Kr
Ionization energy: 1351 kJ/mol

I
Ionization energy: 1008 kJ/mol

Al
Ionization energy: 578 kJ/mol

Pm
Ionization energy: 539 kJ/mol

Rb
Ionization energy: 403 kJ/mol

V
Ionization energy: 651 kJ/mol